Calculated properties

| compound | space group | system | experimental value | functional | V/N [Å³/atom] |
|---|---|---|---|---|---|
| Sc2CdSiN4 | I-42m, No. 121 | at 10 GPa | - | GGA-PBEsol | 12 |
| Cs2RbAmF6 | R-3m | - | - | r²SCAN | 24 |
| IrNiSrSi2 | I-4m2, No. 119 | - | - | r²SCAN | 17 |
| FrCmSe4 | P4/nbm, No. 125 | - | - | r2SCAN+rVV10 | 31 |
| PtS | P42/mmc | - | volume 18.36 Å³/atom (diffraction) | PET-MAD (a learned potential that was trained on r2SCAN), at its own relaxed structure and not DFT's | 19 |
| Bi2MoO6 | Pbca | - | volume 13.62 Å³/atom (diffraction) | r²SCAN | 13 |
| Ga3Co2Mn | P4/mmm, No. 123 | -2.4% biaxial strain in the (110) plane | - | r²SCAN | 12 |
| NiTaSi3 | Cmmm, No. 65 | - | - | r²SCAN | 14 |
| Sr2CuO6H6 | P2_1/c, No. 14 | - | volume 9.61 Å³/atom (296 K, diffraction) | r²SCAN | 9 |
| WSi | Amm2, No. 38 | - | - | GGA-PBEsol | 15 |
| GaCoLa2O6 | C2/m, No. 12 | - | - | r2SCAN+rVV10 | 11 |
| Mo3WTa | Cm, No. 8 | -1.2% biaxial strain in the (001) plane | - | GGA-PBEsol | 16 |
| Cd2BeTe3 | P3m1, No. 156 | -1.2% biaxial strain in the (0001) plane | - | mBEEF | 30 |
| CsKNa2Se2 | P4mm | - | - | GGA-PBEsol | 31 |
| W3TaS3Se5 | P3m1, No. 156 | - | - | rev-vdW-DF2 | 20 |
| K3SiH7 | P4/mbm, No. 127 | - | - | r²SCAN | 14 |
| SnHf2Pb3O9 | P3m1, No. 156 | - | - | HSE | 14 |
| NiCaGe | I4_1md, No. 109 | - | - | r²SCAN | 20 |
| Sn3Ir2Zr2Mg2Li2 | P3m1, No. 156 | no spin | - | r2SCANh | 19 |
| Al4Mg3O9 | P-1, No. 2 | - | - | HSE | 9 |
| Se | R-3m | at 8 GPa | Se (P21/c) at ambient pressure: volume 28.47 Å³/atom (173 K, diffraction) | rev-vdW-DF2 | 21 |
| Mo3Ti3Ge2Si | P-62m, No. 189 | - | - | AM05 | 15 |
| LiGdPdSn | F-43m | - | - | r²SCAN | 19 |
| Zr2Hf3N4 | C2/m, No. 12 | - | - | r²SCAN | 13 |
| MoNb2O8 | Cmm2, No. 35 | -1.2% uniaxial strain along [010] | - | GGA-PBEsol | 14 |
| ordered Rb0.5K0.5OH | I4/m, No. 87 | - | - | r²SCAN | 14 |
| LaIrO | Cmcm | - | - | r²SCAN | 20 |
| Rh3MnHf4 | P4/mmm, No. 123 | - | - | GGA-PBEsol | 16 |
| double perovskite MoLa2LiO6 | - | - | volume 12.54 Å³/atom (295 K, diffraction) | r2SCAN+U | 13 |
| Mo3B4O15 | Pm, No. 6 | - | - | r²SCAN | 12 |
| Hg2MgS3 | Cc, No. 9 | +3.6% uniaxial strain along [010] | - | r2SCAN+rVV10 | 25 |
| Y2Se3 | Fddd, No. 70 | - | - | HSE | 29 |